Computed values

hybrid DFT (HSE06) predicts that ZnWO4 (space group Fd-3m) has a calculated smallest direct gap of 6.30 eV, a theoretical density of 6.48 g/cm³ and a decomposition energy (negative if stable) of 106 meV/atom. When ZnWO4 (sanmartinite (wolframite type), P2/c) is measured, the density is 7.872 g/cm³ (298 K, X-ray density, X-ray diffraction). DFT (r2SCAN) gives ScHf3Ni2 (space group Fmm2) a magnetic moment per atom of 0.0 μB per atom. DFT-PBEsol predicts that zinc-blende CdTe (space group F-43m) has a calculated E_gap of 0.6 eV. As measured, it has a band gap of 1.56 eV (bulk). DFT-PBEsol gives GaBPSb (space group P3m1) a wavenumber of the lowest-lying optical phonon at the Brillouin zone centre (negative if imaginary) of 73.84 cm-1. DFT (r2SCAN) predicts that RhPtSi2 (space group P21/m) has an E_f of -0.8 eV atom⁻¹. DFT (r2SCAN) predicts that Mn3Ni4Sn (space group I4/mmm) has a theoretical density of 8.21 g/cm³, a decomposition energy (negative if stable) of 34 meV/atom, a cohesive energy of 4.18 eV atom⁻¹ and a DOS(EF) of 0.48 per eV per atom. DFT (r2SCAN) gives CaLa3Bi2 (space group Immm) an E_f of -0.8 eV atom⁻¹. DFT (r2SCAN) predicts that EuTiO3 (space group Pm-3m) (remark: the magnetic order is undecided) has a magnetic moment per atom of 0.0 μB per atom. In the lab, EuTiO3 (perovskite, slightly tetragonal at low temperature, I4/mcm) shows a saturation moment per atom of 1.346 μB (powder, SQUID magnetometry). DFT (r2SCAN) gives α-GeTe (space group R3m) (+2.4% biaxial strain in the (0001) plane) an out-of-plane strain normal to (0001) of -2.344 %. DFT (r2SCAN) gives BaMgZnP2 (space group P-3m1) a magnetic moment per atom of 0.0 μB per atom. DFT-PBE predicts that KGaGe (space group P63/mmc) (wavelength: 633, thickness: 10) has a solar absorption efficiency of a flat surface of 59 %, a light transmittance τv of a layer of thickness 10 nm under daylight illumination of 40 %, a width of the spectral range with hyperbolic behavior of 0.67 eV and a reflectance difference between polarizations at 633 nm of 18 points. DFT-PBE predicts that h-LiBH4 has a theoretical density of 0.64 g/cm³, a decomposition energy (negative if stable) of 29 meV/atom and a cohesive energy of 3.13 eV atom⁻¹. In the lab, LiBH4 (orthorhombic, Pnma) shows a density of 0.66 g/cm³. DFT-PBE predicts that zinc-blende InP (space group F-43m) has a hole conductivity effective mass (directional harmonic mean) of 0.100 mₑ. Experiment gives it a hole mass of 0.64 m_e. DFT (r2SCAN) predicts that Tl2CuBrF3 (space group Aea2) has an E_f of -1.6 eV atom⁻¹. DFT (r2SCAN) gives LaIrGa2Ge (space group I4mm) a magnetic moment per atom of 0.0 μB per atom. DFT (r2SCAN) gives damiaoite (PtIn2) an E_f of -0.6 eV atom⁻¹. MACE-MPA-0+D3(BJ) (machine-learned potential) predicts that a sheet of In6TeSe2S3 (space group Cm) (1 layer) has an energy of cleavage of 0.3 J m⁻². r2SCAN+U+rVV10 predicts that CoMoCl5 (space group C2221) has a theoretical density of 3.25 g/cm³ and a decomposition energy (negative if stable) of 113 meV/atom. PET-OMAD-S (machine-learned potential) gives TiWTaAl (space group F-43m) (remark: without LO-TO splitting) a maximum zone-center phonon frequency (no LO-TO splitting) of 319 cm-1. r2SCAN+rVV10 gives Ag2PbO2 (space group C2/c) a theoretical density of 8.85 g/cm³, a decomposition energy (negative if stable) of 1 meV/atom and a cohesive energy of 3.67 eV atom⁻¹. DFT-PBE predicts that C15 ZrFe2 (space group Fd-3m) has a magnetic moment per atom of 1.0 μB per atom. In experiments on it, the saturation moment per atom is 1.03 μB (MgCu2 type). DFT-PBEsol predicts that ordered In0.5Ga0.5N (space group P3m1) has a bulk modulus K of 155 GPa. DFT (r2SCAN) gives the (100) surface of zinc-blende BP (space group F-43m) (remark: may be polar) a surface formation energy of 2.4 J m⁻². hybrid DFT (HSE06) gives PbSi3O8 (space group Immm) a calculated smallest direct gap of 3.92 eV and a calculated SOC-corrected band gap of 3.95 eV.